Calculated properties

tetragonal SrCdBiH (P4/nmm, tetragonal) was studied in r2SCAN, where its CBM effective mass equals 0.21 m_e. tetragonal Cs2RbIn9 (I-4m2, tetragonal) was studied in r2SCAN, where its electron effective mass in the ab plane equals 0.096 m_e and its electron effective mass along the c axis equals 0.36 m_e. Y4SnSb2Se (P2/m) was studied in HSE06, where its calculated SOC-corrected band gap equals 0.00 eV. Within SevenNet-0 (machine-learned potential), tetragonal Rh2NiIn4 (I4/mmm, tetragonal) (remark: without LO-TO splitting) is found to have a highest phonon wavenumber at q = 0 (without LO–TO splitting) of 206 cm-1. Within BEEF-vdW, with its ensemble's spread, B1 MgO is found to have an E_form of -2.75 eV atom⁻¹. In experiments on MgO (Fm-3m), the formation enthalpy is -601.7 kJ/mol (298.15 K, coarse-grained). Ca2FeVO6 (P21/c) was studied in r2SCAN+U shifted to the HSE06 gap, where its zero-frequency electronic refractive index equals 2.48, its clamped-ion dielectric permittivity ε(∞) equals 6.14, its real refractive index (589 nm) equals 2.73, its optical anisotropy Δn in the long-wavelength limit equals 0.022, its optical birefringence at 589 nm equals 0.043 and its direct absorption edge (α = 1 μm⁻¹) equals 2.73 eV. Within r2SCAN, Y3PtGa3Ge2 (P-62m) is found to have an EFG Vzz (Ge) of -13.0 ×10²¹ V/m², a Ge-site field-gradient asymmetry parameter of 0.00, a magnitude of CQ(Ge) of 61.5 MHz and a highest ν_NQR(Ge) of 10.2 MHz. tetragonal NbOCl3 (P-421m, tetragonal) was studied in r2SCAN+rVV10, where its Nb RMS displacement per axis at 298 K equals 0.114 Å, its O RMS displacement per axis at 298 K equals 0.135 Å and its Cl RMS displacement per axis at 298 K equals 0.149 Å. monoclinic Ba2LaIn2Sb4 (C2/m, monoclinic) was studied in r2SCAN+rVV10, where its Drude plasma energy ħΩ_p equals 2.18 eV, its rms band velocity at the Fermi level equals 4.03 ×10⁵ m/s, its bulk resistivity × electron mean free path equals 47.4 ×10⁻¹⁶ Ω m², its ωp,min equals 1.27 eV, its largest principal plasma frequency equals 2.84 eV and its ρ0λ along the best axis equals 32.7 ×10⁻¹⁶ Ω m². Sn vacancy in In2SnO5 (Cmcm) was studied in r2SCAN with HSE06 band edges, where its zero-phonon line for hole capture in charge state -1 equals 1.49 eV, its structural relaxation energy after a defect of charge -1 captures a hole equals 0.60 eV, its classical nonradiative hole-trapping barrier (defect charge -1 before capture) equals 0.33 eV and its luminescence band maximum for radiative capture of a hole by the defect with charge -1 equals 0.89 eV. monoclinic Ag2Ni2PtO6 (C2/m, monoclinic) was studied in r2SCAN+U, where its ⟨V_Bader⟩(Ag) equals 17.3 Å^3, its ⟨V_Bader⟩(Ni) equals 7.9 Å^3, its ⟨V_Bader⟩(Pt) equals 12.5 Å^3 and its ⟨V_Bader⟩(O) equals 11.3 Å^3. Within r2SCAN, a (100) slab of matlockite-type BaClF (P4/nmm, tetragonal) (top layer half a layer of BaClF, then BaClF, from the bulk band edges) is found to have a valence band maximum below the vacuum level of 6.63 eV. Within PBEsol+SOC, ε-W2C is found to have a ρ(300 K) of 50.0 μΩ·cm. Experiment gives W2C (L'3 type, hexagonal, P63/mmc) a resistivity of 80 μΩ cm. fluorite-type LaH2 (Fm-3m, cubic) was studied in r2SCAN, where its Drude plasma energy ħΩ_p equals 3.97 eV, its rms band velocity at the Fermi level equals 5.47 ×10⁵ m/s and its bulk resistivity × electron mean free path equals 17.3 ×10⁻¹⁶ Ω m². Experiment gives LaH2 (Fm-3m) a plasma energy of 3.88 eV (film, ellipsometry). Within r2SCAN, orthorhombic HgSO4 (Pmn21, orthorhombic) is found to have an atomic volume of 12.8 Å^3/atom. When HgSO4 (Pmn21) is measured, the volume is 12.65 Å³/atom (diffraction). rhombohedral MgIn12Bi6 (R-3m, rhombohedral) was studied in r2SCAN+rVV10, where its In 5s PDOS at EF (states/eV/In atom) equals 0.15, its In 5p PDOS at EF (states/eV/In atom) equals 0.31, its Bi 6s PDOS at EF (states/eV/Bi atom) equals 0.041 and its Bi 6p PDOS at EF (states/eV/Bi atom) equals 0.65.